rutile NiF2 [P42/mnm] by B3LYP => volume 11 Å³/atom; vs experimental value: volume 11.11 Å³/atom (diffraction)
full-Heusler Ru2MnSi by DFT-r2SCAN => volume 13 Å³/atom
BaMgO2 [P4/nmm, No. 129] by DFT-r2SCAN => volume 15 Å³/atom
WAs2O7 [C2, No. 5] by r²SCAN+U => volume 15 Å³/atom